DFT results

- RbOH·H2O (space group Cmc21, #36): r2SCAN dE_g/dP 213 meV/GPa, theoretical volume deformation potential of the band gap aV -5.13 eV, theoretical direct band gap deformation potential ∂Eg,dir/∂ln V -4.74 eV, modulus of hydrostatic compression 24.1 GPa
- BaCd2P2 (space group P-3m1): r²SCAN+rVV10 dE_g/dP 39.6 meV/GPa, theoretical volume deformation potential of the band gap aV -2.33 eV, theoretical direct band gap deformation potential ∂Eg,dir/∂ln V -3.64 eV, modulus of hydrostatic compression 58.7 GPa
- TlMgF3 (thallium magnesium trifluoride) (space group Pm-3m, #221): r2SCAN dE_g/dP -18.5 meV/GPa, theoretical volume deformation potential of the band gap aV 1.49 eV, theoretical direct band gap deformation potential ∂Eg,dir/∂ln V 0.97 eV, modulus of hydrostatic compression 80.4 GPa
- C9H12INO3 (space group P21, #4): r²SCAN+rVV10 dE_g/dP -197 meV/GPa, theoretical volume deformation potential of the band gap aV 2.98 eV, theoretical direct band gap deformation potential ∂Eg,dir/∂ln V 2.87 eV, modulus of hydrostatic compression 15.1 GPa
- Sr2InS4 (space group P-1, #2): r²SCAN+rVV10 dE_g/dP -43.7 meV/GPa, theoretical volume deformation potential of the band gap aV 1.79 eV, theoretical direct band gap deformation potential ∂Eg,dir/∂ln V 1.78 eV, modulus of hydrostatic compression 41.0 GPa
- CsTaI6 (space group C2/c, #15): r²SCAN+rVV10 dE_g/dP -143 meV/GPa, theoretical volume deformation potential of the band gap aV 1.96 eV, theoretical direct band gap deformation potential ∂Eg,dir/∂ln V 1.91 eV, modulus of hydrostatic compression 13.7 GPa
- Sr2GaGeN (space group P21/m, #11): r2SCAN dE_g/dP -8.6 meV/GPa, theoretical volume deformation potential of the band gap aV 0.45 eV, theoretical direct band gap deformation potential ∂Eg,dir/∂ln V 0.45 eV, modulus of hydrostatic compression 51.7 GPa
- BaMg2As2 (space group I4/mmm, #139): r²SCAN+rVV10 dE_g/dP -40.1 meV/GPa, theoretical volume deformation potential of the band gap aV 1.84 eV, theoretical direct band gap deformation potential ∂Eg,dir/∂ln V 2.30 eV, modulus of hydrostatic compression 45.9 GPa
- C12H8Cl2N2 (space group P21/c, #14): r²SCAN+rVV10 dE_g/dP -47.0 meV/GPa, theoretical volume deformation potential of the band gap aV 0.55 eV, theoretical direct band gap deformation potential ∂Eg,dir/∂ln V 0.44 eV, modulus of hydrostatic compression 11.6 GPa
- SrCaCoF6 (space group P-31c, #163): r²SCAN+U dE_g/dP -9.0 meV/GPa, theoretical volume deformation potential of the band gap aV 0.55 eV, theoretical direct band gap deformation potential ∂Eg,dir/∂ln V 0.47 eV, slope of ln(magnetic moment) vs. ln(volume) 0.00, modulus of hydrostatic compression 61.8 GPa
- Na4TiO4 (sodium orthotitanate) (space group P-1, #2): r2SCAN dE_g/dP 62.4 meV/GPa, theoretical volume deformation potential of the band gap aV -3.60 eV, theoretical direct band gap deformation potential ∂Eg,dir/∂ln V -3.66 eV, modulus of hydrostatic compression 57.8 GPa
- Cs2TiO(P2O7) (space group P212121, #19): r2SCAN dE_g/dP 24.3 meV/GPa, theoretical volume deformation potential of the band gap aV -0.69 eV, theoretical direct band gap deformation potential ∂Eg,dir/∂ln V -0.69 eV, modulus of hydrostatic compression 28.3 GPa
- Ba3Fe2InO8 (space group P-3m1, #164): r²SCAN+U dE_g/dP 1.0 meV/GPa, theoretical volume deformation potential of the band gap aV -0.09 eV, theoretical direct band gap deformation potential ∂Eg,dir/∂ln V -0.54 eV, slope of ln(magnetic moment) vs. ln(volume) 0.06, modulus of hydrostatic compression 92.6 GPa
- Cu2CdSiSe2S2 (space group C2, #5): r2SCAN dE_g/dP 55.8 meV/GPa, theoretical volume deformation potential of the band gap aV -4.12 eV, theoretical direct band gap deformation potential ∂Eg,dir/∂ln V -4.12 eV, modulus of hydrostatic compression 73.9 GPa
- Na5MnO4 (space group Pmn21): r²SCAN+U dE_g/dP 26.2 meV/GPa, theoretical volume deformation potential of the band gap aV -1.54 eV, theoretical direct band gap deformation potential ∂Eg,dir/∂ln V -1.08 eV, slope of ln(magnetic moment) vs. ln(volume) 0.09, modulus of hydrostatic compression 58.9 GPa
- C12H12CdO6 (space group C2221): r²SCAN+rVV10 dE_g/dP -172 meV/GPa, theoretical volume deformation potential of the band gap aV 2.62 eV, theoretical direct band gap deformation potential ∂Eg,dir/∂ln V 2.49 eV, modulus of hydrostatic compression 15.3 GPa
- Bi2MgF12 (space group P-1, #2): r²SCAN+rVV10 dE_g/dP -33.2 meV/GPa, theoretical volume deformation potential of the band gap aV 0.90 eV, theoretical direct band gap deformation potential ∂Eg,dir/∂ln V 0.90 eV, modulus of hydrostatic compression 27.0 GPa
- quadruple perovskite TmCu3Fe4O12: r²SCAN+U (remark: 4f levels left out; 4f moments left out) dE_g/dP -7.9 meV/GPa, theoretical volume deformation potential of the band gap aV 1.68 eV, theoretical direct band gap deformation potential ∂Eg,dir/∂ln V 1.77 eV, slope of ln(magnetic moment) vs. ln(volume) 0.14, modulus of hydrostatic compression 213 GPa
- Ba3PtS2 (space group Immm, #71): r²SCAN+rVV10 dE_g/dP -21.1 meV/GPa, theoretical volume deformation potential of the band gap aV 0.95 eV, theoretical direct band gap deformation potential ∂Eg,dir/∂ln V 0.95 eV, modulus of hydrostatic compression 45.0 GPa
- C28H18Cl6 (space group P-1, #2): r²SCAN+rVV10 dE_g/dP -169 meV/GPa, theoretical volume deformation potential of the band gap aV 1.96 eV, theoretical direct band gap deformation potential ∂Eg,dir/∂ln V 2.16 eV, modulus of hydrostatic compression 11.5 GPa
- W2(PO4)3 (space group R-3, #148): r²SCAN+U dE_g/dP 8.3 meV/GPa, theoretical volume deformation potential of the band gap aV -0.53 eV, theoretical direct band gap deformation potential ∂Eg,dir/∂ln V -0.49 eV, slope of ln(magnetic moment) vs. ln(volume) -0.02, modulus of hydrostatic compression 64.5 GPa
- Zn2Cr3O8 (space group P63mc, #186): r²SCAN+U dE_g/dP -5.9 meV/GPa, theoretical volume deformation potential of the band gap aV 0.97 eV, theoretical direct band gap deformation potential ∂Eg,dir/∂ln V 0.58 eV, slope of ln(magnetic moment) vs. ln(volume) 0.53, modulus of hydrostatic compression 163 GPa
- La2Fe2S5 (space group Cmc21): r2SCAN dE_g/dP -0.9 meV/GPa, theoretical volume deformation potential of the band gap aV 0.07 eV, theoretical direct band gap deformation potential ∂Eg,dir/∂ln V 0.06 eV, slope of ln(magnetic moment) vs. ln(volume) 0.09, modulus of hydrostatic compression 77.7 GPa
- open-framework Si (Si24) (space group Cmcm): r2SCAN dE_g/dP -21.5 meV/GPa, theoretical volume deformation potential of the band gap aV 1.80 eV, theoretical direct band gap deformation potential ∂Eg,dir/∂ln V 1.90 eV, modulus of hydrostatic compression 83.7 GPa; vs measured: bulk modulus 91 GPa (powder, synchrotron X-ray diffraction in a diamond anvil cell); Si (Fd-3m): pressure slope of the gap -14 meV/GPa (indirect)
- CsCaP3O9 (space group Pnma, #62): r2SCAN dE_g/dP 78.7 meV/GPa, theoretical volume deformation potential of the band gap aV -2.54 eV, theoretical direct band gap deformation potential ∂Eg,dir/∂ln V -2.88 eV, modulus of hydrostatic compression 32.3 GPa
- CsLaNb2O7 (space group P4/mmm): r2SCAN dE_g/dP 9.9 meV/GPa, theoretical volume deformation potential of the band gap aV -0.76 eV, modulus of hydrostatic compression 76.9 GPa
- C18H32CuN2O8P2 (space group P-1): r²SCAN+rVV10 dE_g/dP -57.9 meV/GPa, theoretical volume deformation potential of the band gap aV 0.91 eV, theoretical direct band gap deformation potential ∂Eg,dir/∂ln V 0.98 eV, modulus of hydrostatic compression 15.7 GPa
- CaMn2SnO6 (space group R3, #146): r²SCAN+U dE_g/dP -27.7 meV/GPa, theoretical volume deformation potential of the band gap aV 3.94 eV, theoretical direct band gap deformation potential ∂Eg,dir/∂ln V 4.54 eV, slope of ln(magnetic moment) vs. ln(volume) 0.14, modulus of hydrostatic compression 142 GPa
- Sr2MnSnSe5 (space group Cmc21): r²SCAN+rVV10 dE_g/dP -46.2 meV/GPa, theoretical volume deformation potential of the band gap aV 1.73 eV, theoretical direct band gap deformation potential ∂Eg,dir/∂ln V 1.92 eV, slope of ln(magnetic moment) vs. ln(volume) 0.12, modulus of hydrostatic compression 37.5 GPa
- Cr2(CN2)3 (chromium(III) carbodiimide) (space group R-3c, #167): r2SCAN dE_g/dP 9.0 meV/GPa, theoretical volume deformation potential of the band gap aV -0.82 eV, theoretical direct band gap deformation potential ∂Eg,dir/∂ln V -1.03 eV, slope of ln(magnetic moment) vs. ln(volume) 0.21, modulus of hydrostatic compression 90.4 GPa
- NiTiO3 (nickel titanium oxide) (space group P1, #1): r²SCAN+U dE_g/dP -12.6 meV/GPa, theoretical volume deformation potential of the band gap aV 2.52 eV, theoretical direct band gap deformation potential ∂Eg,dir/∂ln V 2.53 eV, slope of ln(magnetic moment) vs. ln(volume) 0.08, modulus of hydrostatic compression 200 GPa
- La2MoN4 (space group P21/c, #14): r2SCAN dE_g/dP -1.6 meV/GPa, theoretical volume deformation potential of the band gap aV 0.20 eV, theoretical direct band gap deformation potential ∂Eg,dir/∂ln V 0.20 eV, modulus of hydrostatic compression 122 GPa